Calculated properties

Crystal; Symmetry; Case; Theory; Remark; Result; observed
Ga1 Hf1 Sc2; P4/mmm, #123; -; r²SCAN; -; "mean Bader basin volume (Sc) 13.1 Å³; mean Bader basin volume (Hf) 31.2 Å³; mean Bader basin volume (Ga) 26.6 Å³"; -
Cd2 K2 O1 Se2; C2/m, #12; -; r2SCAN+rVV10; -; "field gradient Vzz (K) 1.81 ×10²¹ V/m²; field gradient's asymmetry (K) 0.74; quadrupole coupling size (K) 2.64 MHz; highest NQR line (K) 1.44 MHz; field gradient Vzz (Cd) -9.86 ×10²¹ V/m²; field gradient's asymmetry (Cd) 0.55"; -
CaTa2O(P4O13)(P2O7); C2/m; Ta on Ca's site, in the growth that favours it most; r2SCAN with HSE06 band edges; further charges may be stable; formation energy with Fermi level in mid gap -2.06 eV; -
Na3Fe5O9; C2/c; -; HSE; -; volume 12.6 Å³/atom; volume = 12.59 Å³/atom (diffraction)
La2 Sn1 Te5; Pbam, #55; -; r2SCAN+rVV10; -; bulk modulus 56 GPa; -
Ga1 La6 Mg5; Cmmm, #65; -; r²SCAN; -; "permittivity at 633 nm (ε1) -7.5; permittivity at 633 nm (ε2) 21"; -
zinc diselenite (ZnSe2O5); Pbcn, #60; point defect C_O, on the 4c site with fractional coordinates (0, 0.43, 0.25); r2SCAN with HSE06 band edges; further charges may be stable; "unpaired electrons (charge +4) 0.00; unpaired electrons (charge +3) 1; unpaired electrons (charge +2) 0.00; unpaired electrons (charge +1) 1; unpaired electrons (charge 0) 0.00; unpaired electrons (charge -2) 0.00"; -
L21 Co2FeGa; -; absolute temperature 600 K; r²SCAN; -; "cubic forces at classical thermal displacements percent of harmonic 20; four phonon percent of heat carrying phonons scattering 21; tunnelling percent of conductivity 3"; -